Calculated properties

In experiments on SiP2 (Pa-3), the volume is 15.36 Å³/atom (diffraction). PET-OMat-S (machine-learned potential) predicts that pyrite-type silicon diphosphide has a volume of 15.7 Å^3/atom.
SCAN+rVV10 gives MgZn2O3 (P3m1) (under 5 GPa) a volume of 11.3 Å^3/atom.
r2SCAN gives V3Hf2Ta3C8 (P2/m) a volume of 10.6 Å^3/atom.
PBEsol predicts that PtRuF6 (P312) has a volume of 12.0 Å^3/atom.
r2SCAN gives Na3LiPb2O6 (C2/m) a volume of 12.5 Å^3/atom.
r2SCAN predicts that LiAlSiSe4 (I-4) has a volume of 24.2 Å^3/atom.
r²SCAN+rVV10 gives SrPb3Se4 (Pm-3m) a volume of 29.3 Å^3/atom.
HSE06 gives ReIr3 (P63/mmc) a volume of 14.0 Å^3/atom.